DFT results

1. SrNi3O6 in #10: r2SCAN meta-GGA energy relative to the most stable decomposition products 36 meV atom⁻¹
2. LiOsO3 in R-3c: r2SCAN linear response, mean field mean-field Néel temperature T_N from linear-response theory 882 K
3. LaAuSb in #194: r2SCAN+rVV10 cell volume per atom 26.6 Å³ per atom [expt.: volume 26.13 Å³/atom (295 K, diffraction)]
4. hexagonal TaB2, at 3 GPa: GGA-PBE frequency of the lowest Γ-point optical mode (negative values denote imaginary frequencies) 402.8 cm-1
5. NaTlO2 in #166, -3% biaxial strain in the (0001) plane: PBE0@PBE calculated energy band gap 2.58 eV
6. RbC8 in P6/mmm, (10-10) surface, 17.2 Å film: GGA-PBE surface energy 2.32 J/m2
7. Li3ZnInS4 in #31: r2SCAN meta-GGA cell volume per atom 19.1 Å³ per atom
8. fluorite-type AuGa2: r2SCAN meta-GGA cell volume per atom 18.9 Å³ per atom [expt.: volume 18.57 Å³/atom (diffraction)]